{"compound": "FeCrV2O8", "space_group": "C2/m, No. 12", "method": "r2SCAN+U", "bulk elastic modulus [GPa]": 156}
{"compound": "HfAuCoZn", "space_group": "F-43m, No. 216", "method": "PBEsol+DMFT", "remark": "not the ground state", "maximum PM-phase persistent d-shell moment [μB]": 1.014, "largest unscreened (instantaneous) d-shell local moment [μB]": 1.593, "quasiparticle mass enhancement factor m*/mb": 3.023}
{"compound": "hcp La", "space_group": "P63/mmc", "method": "DFT (r2SCAN)", "cell volume per atom [Å³ per atom]": 38.0, "experimental value": "La (Fm-3m): volume 37.03 Å³/atom (diffraction)"}
{"compound": "PbZn3TeSSe2", "space_group": "Cm", "method": "DD-r2SCANH", "calculated bandgap energy [eV]": 2.07}
{"compound": "NiMnO2F2", "space_group": "P2/c, No. 13", "system": "at 600 K", "method": "r2SCAN+U", "force from third-order IFCs as % of that from second-order IFCs at classical thermal displacements": 21, "4ph percentage of the scattering rate of heat-carrying modes": 9, "wave-like tunneling share of κL in percent": 7}
{"compound": "BaTa2F11", "space_group": "Ibam", "method": "DFT (r2SCAN)", "volume dependence of the magnetic moment, ∂ln m/∂ln V": 0.02, "bulk modulus (K) [GPa]": 54.9}
{"compound": "Cs2ZnPb", "space_group": "Cmcm, No. 63", "method": "DFT (r2SCAN)", "m*_DOS (electrons) [mₑ]": 0.19, "CB effective density of states at 300 K [cm^-3]": 2.1e+18, "energy offset of the second conduction band from the first [eV]": 0.10, "effective mass (holes) [mₑ]": 1.4, "m*_DOS,h [mₑ]": 1.6, "NV (300 K) [cm^-3]": 5.3e+19}
{"compound": "melt-quenched amorphous NiWB (atomic ratio Ni:W:B = 50:38:12)", "method": "DFT (r2SCAN)", "remark": "a learned potential made the glass; not converged", "Seebeck coefficient at 300 K [μV K⁻¹]": 2.9}
{"compound": "FeSi2", "space_group": "C2/m, No. 12", "method": "DFT (r2SCAN)", "C44 [GPa]": 160, "C66 [GPa]": 115, "C35 [GPa]": -8.2}
{"compound": "La2Cu3", "space_group": "Cmce, No. 64", "method": "DFT (r2SCAN)", "mean Bader atomic volume of lanthanum [Å^3]": 24.1, "mean Bader atomic volume of copper [Å^3]": 18.8}
{"compound": "TbPtSn", "space_group": "Pnma", "method": "DFT (r2SCAN)", "remark": "4f levels left out", "calculated bandgap energy [eV]": 0.00}
{"compound": "Hf3ZrRu2", "space_group": "P4/mmm", "method": "DFT (r2SCAN)", "optical absorption per unit volume of a small spherical particle in water between 400 and 700 nm [μm²/μm³]": 13, "optical absorption per unit volume of a small spherical particle in water between 700 and 1350 nm [μm²/μm³]": 4.3}
{"compound": "SrY2Al9", "space_group": "R-3m, No. 166", "method": "DFT (r2SCAN)", "ρλ product along the least favorable axis [×10⁻¹⁶ Ω m²]": 25.5}
{"compound": "Sc6Co3InGa2", "space_group": "Cmmm, No. 65", "method": "DFT (PBEsol)", "DOS within ~0.4 eV of EF [states/eV per atom]": 0.555, "near-EF spin polarization [%]": 6.25, "Hill shear modulus [GPa]": 50.04, "aggregate Young's modulus Y (VRH) [GPa]": 128.3, "highest Γ-point phonon frequency of the simulation cell [1/cm]": 278.0, "maximum local spin moment [μB]": 0.798}
{"compound": "stannite-type Cu2ZnSnS4", "system": "point defect Sn_Zn", "method": "r2SCAN with HSE06 band edges", "remark": "further charges may be stable", "ZPL (e⁻ capture at q = +2) [eV]": 0.62, "E_rel (e⁻ capture at q = +2) [eV]": 0.42, "mean phonon energy ħω for electron capture at q = +2 [meV]": 28, "lower bound to the Huang-Rhys S factor for electron capture at a centre in charge state +2": 14.8, "classical nonradiative multiphonon (NMP) barrier for electron capture in charge state +2 [eV]": 0.02}
{"compound": "Sr3ScSb3", "space_group": "P21/c, No. 14", "method": "hybrid DFT (HSE06)", "calculated bandgap energy [eV]": 1.75}
{"compound": "In6Al2N4AsP3", "space_group": "Cm, No. 8", "method": "PET-OMat-S (machine-learned potential)", "cell volume per atom [Å³ per atom]": 21.7}
{"compound": "Ni3Ge(100)/ZnO(10-10)", "method": "r2SCAN+rVV10", "minimum atom–atom distance between film and substrate [Å]": 1.90, "interfacial dipole shift [eV]": 0.21}
{"compound": "orthorhombic TmCoO3", "method": "r2SCAN+U", "heat of formation [eV per atom]": -2.67}
{"compound": "Mg5Cu3", "space_group": "P4/mmm, No. 123", "method": "DFT (r2SCAN)", "n(Cu 3d) per atom summed over filled states": 9.9, "occupied Cu 3d band center relative to the Fermi level [eV]": -3.26}
{"compound": "K2NaAlAs2", "space_group": "Ibam", "system": "(010) surface", "method": "r2SCAN+rVV10", "surface energy per unit area [J/m²]": 0.26}
{"compound": "alpha-cristobalite GeO2", "system": "point defect O_i", "method": "DD-RSH-CAM", "(−/2−) charge transition level above the VBM [eV]": 5.73, "(−/2−) charge transition level below the CBM [eV]": 2.46}
{"compound": "Zr2S3", "space_group": "P21/m, No. 11", "method": "DFT (r2SCAN)", "CIELAB lightness L*": 50, "CIELAB a* (+ red, − green)": 20, "CIELAB b*": -11, "chroma C*": 22}
{"compound": "Ni3Ga3Ge2", "space_group": "R-3m", "method": "DFT (r2SCAN)", "heat of formation [eV per atom]": -0.31}